{"formula": "CsSCN", "sg": "Pnma", "xc": "PBE+D3", "longitudinal sound speed cl [km/s]": 2.47, "transverse sound speed cT [km/s]": 1.18, "TD [K]": 126, "experiment": "Debye temperature = 132 K (from elastic constants, from room-temperature ultrasonic elastic constants)"}